DFT results

DFT-r2SCAN gives monoclinic Ta4Nb2C5 in C2/m, monoclinic a ΔE_f of -0.71 eV per atom.
DFT-r2SCAN predicts that K2NaIrH6 in Fm-3m has a ΔE_f of -0.46 eV per atom.
DFT-r2SCAN predicts that cubic Sc2CoIr in Fm-3m, cubic has a ΔE_f of -0.77 eV per atom.
WC predicts that tetragonal MnRu2Al3 in P4/mmm, tetragonal has a ΔE_f of -0.50 eV per atom.
DFT-r2SCAN gives monoclinic Ca2ScHfO6 in P21/c, monoclinic a ΔE_f of -3.33 eV per atom.
RPA@r²SCAN predicts that tetragonal ZrNi2Si2 in I4/mmm, tetragonal has a ΔE_f of -0.75 eV per atom.
r²SCAN+rVV10 gives tetragonal GdOAt in P4/nmm, tetragonal a ΔE_f of -2.86 eV per atom.
Experiment gives Tc2O7 (Pbca) a formation enthalpy of -266 kcal/mol, or -1.28 eV/atom (298 K). r²SCAN+rVV10 gives orthorhombic Tc2O7 in Pbca, orthorhombic a ΔE_f of -1.39 eV per atom.
MACE-MPA-0 (machine-learned potential) predicts that trigonal ordered Hf0.5Zr0.5Co2 in P-3m1, trigonal has a ΔE_f of -0.33 eV per atom.
DFT-r2SCAN gives tetragonal ScGa2Sn in P4/mmm, tetragonal a ΔE_f of -0.38 eV per atom.
r²SCAN+rVV10 gives monoclinic Y4IrTeSe2 in P2/m, monoclinic a ΔE_f of -1.61 eV per atom.
r²SCAN+rVV10 predicts that SrY2Ga2O7 in I4/mmm has a ΔE_f of -3.04 eV per atom.
vdW-DF3-opt1 gives tetragonal ZnRhIn2 in P4/mmm, tetragonal a ΔE_f of -0.08 eV per atom.
DFT-PBEsol predicts that orthorhombic TaWMo2Si2Ge6 in Imm2, orthorhombic has a ΔE_f of -0.25 eV per atom.
DFT-r2SCAN gives rhombohedral Sr2Ti7O16 in R-3, rhombohedral a ΔE_f of -3.31 eV per atom.
DFT-r2SCAN gives monoclinic Ba2GeAs2 in P21/c, monoclinic a ΔE_f of -1.10 eV per atom.
r²SCAN+U+rVV10 predicts that orthorhombic ScTe2 in Pnma, orthorhombic has a ΔE_f of -1.10 eV per atom.
DFT-r2SCAN gives NaLiZr4N6 in P3112 a ΔE_f of -1.61 eV per atom.
r²SCAN+rVV10 predicts that orthorhombic Ca4InSnP2 in Amm2, orthorhombic has a ΔE_f of -0.93 eV per atom.
Experimentally, CdS (F-43m) has a formation enthalpy of -147.6 kJ/mol (powder, 298 K, oxide melt drop solution calorimetry). r²SCAN+rVV10 gives zinc-blende CdS in F-43m, cubic a ΔE_f of -0.78 eV per atom.
SevenNet-l3i5 (machine-learned potential) gives La3Al4Ge2 in P-62m a ΔE_f of -0.63 eV per atom.
r²SCAN+rVV10 predicts that tetragonal K3Hg2Cl7 in I4/mmm, tetragonal has a ΔE_f of -1.54 eV per atom.
DFT-PBEsol predicts that tetragonal BeMgCd2Se4 in P-42m, tetragonal has a ΔE_f of -0.75 eV per atom.
GAM predicts that Hf3Ti4N7 in R-3m (remark: doubtful: it includes the strain energy of another functional's geometry) has a ΔE_f of -1.00 eV per atom.
r²SCAN0 gives orthorhombic Ba2TiGe2O8 in Cmm2, orthorhombic a ΔE_f of -2.74 eV per atom.
DFT-r2SCAN gives dhcp Au a ΔE_f of 0.00 eV per atom.
DFT-r2SCAN gives TiWCu2Rh2 in Imm2 a ΔE_f of -0.01 eV per atom.
DFT-r2SCAN gives tetragonal SrCuSF in P4/nmm, tetragonal a ΔE_f of -2.31 eV per atom.
DFT-PBEsol predicts that monoclinic TaNb2VO10 in Cm, monoclinic has a ΔE_f of -2.65 eV per atom.
When Cd(NH3)2Cl2 (Cmmm) is measured, the formation enthalpy is -152 kcal/mol (298 K). r²SCAN+rVV10 predicts that orthorhombic Cd(NH3)2Cl2 in Cmm2, orthorhombic has a ΔE_f of -0.74 eV per atom.
DFT-PBEsol predicts that trigonal Sr2H2O2ClBr in P3m1, trigonal has a ΔE_f of -2.16 eV per atom.
r²SCAN+rVV10 gives monoclinic La4As2PTe in P2/m, monoclinic a ΔE_f of -1.86 eV per atom.